DFT results

MACE-MPA-0 (machine-learned potential) run on Ta2NbRu3 (P4/mmm) finished: Voigt–Reuss–Hill shear modulus = 56.93 GPa, VRH Young's modulus = 156.4 GPa, stiffness matrix element C11 = 295.0 GPa, stiffness matrix element C12 = 129.4 GPa, stiffness matrix element C13 = 169.2 GPa, stiffness matrix element C33 = 340.7 GPa
r²SCAN run on Sc6Cu16Al7 (Fm-3m) finished: largest atomic magnetic moment = 0.06 Bohr magnetons, magnetic polarization J = 0.03 T, absolute DOS spin polarization at EF = 4 %, magnetic energy difference ΔE = E_other − EFM (lowest-energy other order) = 7 meV per magnetic atom
revPBE run on Zr3Sc (Pm-3m) finished: mean atomic volume = 24 Å³/atom
r²SCAN run on MnCoB (P4/mbm) finished: magnetic moment = 1.5 μB per atom
GGA-PBE run on palladium ditelluride (11-20) surface (P-3m1), 6.1 Å slab finished: density of states within about 0.2 eV of the Fermi energy = 0.400 states/eV per atom
GGA-PBE run on CsTaSe3 (10-11) surface (P63/mmc) (remark: perhaps lowered by a distortion) finished: surface energy per unit area = 0.2 J m⁻²
r²SCAN run on Y3Ru2Ge3 (Cmcm) finished: density = 7.10 g/cm^3, decomposition energy (negative if stable) = 5 meV per atom, atomisation energy per atom = 5.42 eV/atom, total DOS at the Fermi energy = 0.38 per eV per atom
r2SCAN+rVV10 run on K2Nb3Br9 (C2/m) finished: density = 4.42 g/cm^3, decomposition energy (negative if stable) = -7 meV per atom, atomisation energy per atom = 3.88 eV/atom
r²SCAN run on Li4Ti5O12 (C2/c) finished: mean atomic volume = 10 Å³/atom
GGA-PBEsol run on zinc-blende cadmium telluride (F-43m), -0.5% (110) biaxial strain (remark: without LO-TO splitting) finished: top zone-centre optical mode = 143 cm^-1 [measured: unstrained CdTe (F-43m): highest zone-centre phonon 141 cm⁻¹ (Raman scattering)]
r2SCAN+rVV10 run on thorium dichloride (P-3m1) finished: density = 6.49 g/cm^3, decomposition energy (negative if stable) = 35 meV per atom, atomisation energy per atom = 5.11 eV/atom, total DOS at the Fermi energy = 0.43 per eV per atom
HSEsol run on strontium monohydride (P-3m1) finished: density = 2.91 g/cm^3, decomposition energy (negative if stable) = 68 meV per atom
LDA run on Pb2SbAs3O12 (P312) finished: directional harmonic mean hole mass ⟨1/mh*⟩⁻¹ = 0.629 m_e
r2SCAN+rVV10 with independent particles and r2SCAN+rVV10's gap run on K4CdP2 (R-3m) finished: IPA optical dielectric constant = 5.51, polarization anisotropy of the absorption onset = 0.22 eV
r²SCAN run on LiSi5BO12 (P1), neutral Si vacancy (V_Si), Si-rich regime finished: formation energy E_f = 12.0 eV
LDA run on ZrVC2 (P4/mmm) finished: density of states within about 0.2 eV of the Fermi energy = 0.458 states/eV per atom, average vF = 4.101 10⁵ m/s, Voigt–Reuss–Hill shear modulus = 189.6 GPa, VRH Young's modulus = 461.2 GPa, stiffness matrix element C11 = 510.4 GPa, stiffness matrix element C12 = 181.5 GPa